Simulation summary

Measurements on Al4CO4 (Cmc21) find a formation enthalpy of -2303 kJ/mol (powder, 298.15 K, vapour pressure measurements). At the HSE level, aluminium tetraoxycarbide in Cmc2$_1$, #36 shows an energy of formation of -2.4 eV per atom.
According to r²SCAN, SrB2O4 in Cc has an energy of formation of -2.9 eV per atom.
According to r²SCAN, Zn2Hg2SSeTe2 in Fmm2 has an energy of formation of -0.4 eV per atom.
According to r²SCAN+rVV10, LaCaN in P4/nmm, #129 has an energy of formation of -1.0 eV per atom.